When YBO3 (monoclinic pseudo-vaterite, C2/c) is measured, the bulk modulus is 164 GPa (high-pressure powder XRD). YBO3 (space group P2_1) was studied in DFT-r2SCAN, where its bulk modulus B equals 167 GPa.

bcc SeF6 (space group Im-3m) was studied in DD-RSH-CAM, where its computed lowest direct band-gap energy E_dir equals 13.09 eV.

TiSbS2 (space group R-3m) was studied in DFT-r2SCAN, where its imaginary dielectric function ε2 (interband only) at 3 eV equals 6.0 and its imaginary dielectric function ε2 (interband only) at 5 eV equals 7.2.

Within DFT-r2SCAN, Ti3ON3 (space group Cmcm) is found to have a shear elastic modulus of 149 GPa and a Young's modulus of 375 GPa.

Within DFT-r2SCAN, the (101) face of Ca3ErSc7ThO16 (space group P2_1) is found to have a surface energy of 1.06 J/m².

Hf5Nb4C6 (space group P1) was studied in DFT-r2SCAN, where its density of states within about 0.4 eV of the Fermi energy equals 0.334 states/eV per atom.

Within r2SCAN+rVV10, CsKAl2Cl8 (space group R-3) is found to have an E_hull of 7 meV/atom, an energy of cohesion of 3.75 eV per atom and a crystallographic density Dx of 2.37 g/cc.

N-site O in AgC3N2H6S (space group P-1) (site 2i at 0.4 0.26 0.93) was studied in DFT-HSE06, where its (+/0) level relative to the valence band maximum equals 2.31 eV, its (+/0) level's depth below the conduction band minimum equals 2.10 eV, its (0/−) level relative to the valence band maximum equals 2.44 eV and its (0/−) level's depth below the conduction band minimum equals 1.97 eV.